Calculations on SrCu(SeO4)2 in P-1 with DFT-HSE06 yield a computed smallest direct gap of 4.23 eV.
Calculations on C10H10F2N6O6 in P2_1/c with DFT-HSE06 yield a computed smallest direct gap of 4.33 eV and a computed Eg^SOC of 4.32 eV.
Calculations on Cs3Al2Bi3 in P21/m with DFT-HSE06 yield a computed smallest direct gap of 1.06 eV, a computed Eg^SOC of 0.58 eV and a computed minimum direct band gap with spin-orbit coupling of 0.61 eV.
Calculations on K2PbF4 in Pbam with DFT-HSE06 yield a computed smallest direct gap of 5.77 eV, a computed Eg^SOC of 4.78 eV and a computed minimum direct band gap with spin-orbit coupling of 5.46 eV.
With revTPSS, we obtain for Ti3O5(OH)2 in C2/m a computed smallest direct gap of 3.31 eV. In the lab, Ti3O5(OH)2 (layered trititanate, C2/m) shows a band gap of 3.65 eV (nanostructure, UV-vis diffuse reflectance).
Calculations on stannite copper cobalt tin sulfide with DFT-HSE06 yield a computed smallest direct gap of 1.70 eV.
Calculations on Pt2HfO6 in Cmmm with DFT-HSE06 yield a computed smallest direct gap of 1.91 eV.
With DFT-HSE06, we obtain for HgGe(PO4)2 in C2/m a computed smallest direct gap of 4.68 eV, a computed Eg^SOC of 4.46 eV and a computed minimum direct band gap with spin-orbit coupling of 4.69 eV.
Calculations on Ca3PCl3 perovskite with r²SCAN+rVV10 yield a computed smallest direct gap of 2.11 eV.
With DFT-HSE06, we obtain for CaLaFeSnO6 in Pc a computed smallest direct gap of 3.82 eV.
Calculations on MnAl2I8 in C2/m with DFT-HSE06 yield a computed smallest direct gap of 3.68 eV and a computed Eg^SOC of 3.43 eV.
Calculations on LuFePoO6 in P-31c with r²SCAN+U yield a computed smallest direct gap of 1.75 eV and a computed Eg^SOC of 1.71 eV.
Calculations on Pu3I7Cl in P3m1 with DFT-HSE06 yield a computed smallest direct gap of 0.22 eV.
Calculations on Sr4SiP4 in P4_2/nmc with r²SCAN+rVV10 yield a computed smallest direct gap of 0.81 eV.
With DFT-HSE06, we obtain for C6H7BrO4 in P-1 a computed smallest direct gap of 5.75 eV and a computed Eg^SOC of 5.67 eV.
With DFT-HSE06, we obtain for SrHgCl6 in P-1 a computed smallest direct gap of 3.24 eV, a computed Eg^SOC of 3.12 eV and a computed minimum direct band gap with spin-orbit coupling of 3.19 eV.